First-principles data

crystal & symmetry & theory & result & measured \\
\hline
InNbS₂ & P6₃/mmc, no. 194 & DFT-r2SCAN & modulus of rigidity (G) 28.2 GPa; Young's modulus (Y) 72.3 GPa; Poisson's ratio 0.28; mass density 5.40 g/cm^3; bulk modulus −V(∂P/∂V) 54.6 GPa; A_U 3.4 & - \\
Sr₃Gd₄O₉ & R3, no. 146 & DFT-r2SCAN & modulus of rigidity (G) 45.2 GPa; Young's modulus (Y) 120 GPa; Poisson's ratio 0.32; mass density 6.43 g/cm^3; bulk modulus −V(∂P/∂V) 113 GPa; A_U 0.48 & - \\
wurtzite HgTe & P63mc & r2SCAN+rVV10 & modulus of rigidity (G) 12.8 GPa; Young's modulus (Y) 34.9 GPa; Poisson's ratio 0.36; mass density 7.84 g/cm^3; bulk modulus −V(∂P/∂V) 42.8 GPa; A_U 0.38 & HgTe (F-43m): shear modulus = 14.6 GPa (290 K, Hill average from single-crystal stiffnesses), Young's modulus = 39.4 GPa (290 K, Hill average from single-crystal stiffnesses), Poisson's ratio = 0.344 (isotropic average of measured elastic constants), density = 8.17 g/cm³; HgTe (cubic ZnS type, F-43m): bulk modulus = 44 GPa (mean cation polyhedral modulus, equals crystal's by symmetry) \\
Sr3LaMn4O10 & Pm & r2SCAN+U & modulus of rigidity (G) 72.4 GPa; Young's modulus (Y) 180 GPa; Poisson's ratio 0.24; mass density 5.60 g/cm^3; bulk modulus −V(∂P/∂V) 115 GPa; A_U 0.18 & - \\
SrNiGa₃ & I4mm, no. 107 & DFT-r2SCAN & modulus of rigidity (G) 37 GPa; Young's modulus (Y) 95 GPa & - \\
Fe₅Pt₄Au & P4/mmm, no. 123 & DFT-r2SCAN & modulus of rigidity (G) 80.8 GPa; Young's modulus (Y) 214 GPa; Poisson's ratio 0.32; mass density 14.8 g/cm^3; bulk modulus −V(∂P/∂V) 204 GPa; A_U 0.83 & - \\
WNiRh & Imm2, no. 44 & DFT-r2SCAN & modulus of rigidity (G) 119 GPa; Young's modulus (Y) 314 GPa; Poisson's ratio 0.32; mass density 14.4 g/cm^3; bulk modulus −V(∂P/∂V) 293 GPa; A_U 1.3 & - \\
Cu₄Au₂Al & Cmmm, no. 65 & DFT-r2SCAN & modulus of rigidity (G) 41.1 GPa; Young's modulus (Y) 112 GPa; Poisson's ratio 0.36; mass density 11.3 g/cm^3; bulk modulus −V(∂P/∂V) 133 GPa; A_U 1.3 & - \\
pyrochlore Lu₂Ru₂O₇ & - & DFT-r2SCAN & modulus of rigidity (G) 99.1 GPa; Young's modulus (Y) 258 GPa; Poisson's ratio 0.30; mass density 8.69 g/cm^3; bulk modulus −V(∂P/∂V) 216 GPa; A_U 0.02 & - \\
KSnAs & P6₃mc, no. 186 & r2SCAN+rVV10 & modulus of rigidity (G) 19.7 GPa; Young's modulus (Y) 48.7 GPa; Poisson's ratio 0.24; mass density 4.16 g/cm^3; bulk modulus −V(∂P/∂V) 30.3 GPa; A_U 0.11 & - \\
Ca2Ge2Si & C2/m & DFT-r2SCAN & modulus of rigidity (G) 31.7 GPa; Young's modulus (Y) 78.8 GPa; Poisson's ratio 0.24; mass density 3.67 g/cm^3; bulk modulus −V(∂P/∂V) 49.7 GPa; A_U 0.57 & - \\
C5H11Cl2N3 & P21 & r2SCAN+rVV10 & modulus of rigidity (G) 6.9 GPa; Young's modulus (Y) 18.1 GPa; Poisson's ratio 0.32; mass density 1.49 g/cm^3; bulk modulus −V(∂P/∂V) 15.5 GPa; A_U 1.2 & - \\
pyrite-type zinc diselenide & - & DFT-r2SCAN & modulus of rigidity (G) 30.3 GPa; Young's modulus (Y) 78.9 GPa; Poisson's ratio 0.30; mass density 5.91 g/cm^3; bulk modulus −V(∂P/∂V) 66.5 GPa; A_U 1.0 & - \\
La₆CoIrPt₂ & R3, no. 146 & DFT-r2SCAN & modulus of rigidity (G) 14.9 GPa; Young's modulus (Y) 41.1 GPa; Poisson's ratio 0.38; mass density 8.03 g/cm^3; bulk modulus −V(∂P/∂V) 56.6 GPa; A_U 0.30 & - \\
La₃HfSb₅ & P6₃/mcm, no. 193 & r2SCAN+rVV10 & modulus of rigidity (G) 37.7 GPa; Young's modulus (Y) 94.9 GPa; Poisson's ratio 0.26; mass density 7.85 g/cm^3; bulk modulus −V(∂P/∂V) 66.0 GPa; A_U 0.02 & - \\
GaGeP & P3m1, no. 156 & DFT-r2SCAN & modulus of rigidity (G) 56 GPa; Young's modulus (Y) 137 GPa & - \\
Ag2GaSe2S & Cc & DFT-r2SCAN & modulus of rigidity (G) 12.1 GPa; Young's modulus (Y) 34.1 GPa; Poisson's ratio 0.40; mass density 5.45 g/cm^3; bulk modulus −V(∂P/∂V) 59.0 GPa; A_U 1.4 & - \\
Hf₃Zr₃MnSb₂ & P6̄2m, no. 189 & DFT-r2SCAN & modulus of rigidity (G) 64.9 GPa; Young's modulus (Y) 164 GPa; Poisson's ratio 0.26; mass density 9.55 g/cm^3; bulk modulus −V(∂P/∂V) 112 GPa; A_U 0.41 & - \\
La2RhSi2 & C2/m & DFT-r2SCAN & modulus of rigidity (G) 27.9 GPa; Young's modulus (Y) 74.8 GPa; Poisson's ratio 0.34; mass density 6.21 g/cm^3; bulk modulus −V(∂P/∂V) 76.7 GPa; A_U 0.57 & - \\
Y₄PdS₃ & Cmmm, no. 65 & DFT-r2SCAN & modulus of rigidity (G) 45.4 GPa; Young's modulus (Y) 116 GPa; Poisson's ratio 0.28; mass density 5.27 g/cm^3; bulk modulus −V(∂P/∂V) 87.1 GPa; A_U 0.75 & - \\
La₂FeTiAsN₃ & P4/nmm, no. 129 & DFT-r2SCAN & modulus of rigidity (G) 66 GPa; Young's modulus (Y) 167 GPa & - \\
BaFeGaAl₂ & P4/mmm, no. 123 & DFT-r2SCAN & modulus of rigidity (G) 50.9 GPa; Young's modulus (Y) 119 GPa; Poisson's ratio 0.16; mass density 4.97 g/cm^3; bulk modulus −V(∂P/∂V) 59.0 GPa; A_U 0.91 & - \\
CrPt8 & I4/mmm & DFT-r2SCAN & modulus of rigidity (G) 73.3 GPa; Young's modulus (Y) 201 GPa; Poisson's ratio 0.37; mass density 19.8 g/cm^3; bulk modulus −V(∂P/∂V) 258 GPa; A_U 0.17 & - \\
Pd₅CdP & P4/mmm, no. 123 & DFT-r2SCAN & modulus of rigidity (G) 53.8 GPa; Young's modulus (Y) 145 GPa; Poisson's ratio 0.35; mass density 10.3 g/cm^3; bulk modulus −V(∂P/∂V) 164 GPa; A_U 0.89 & - \\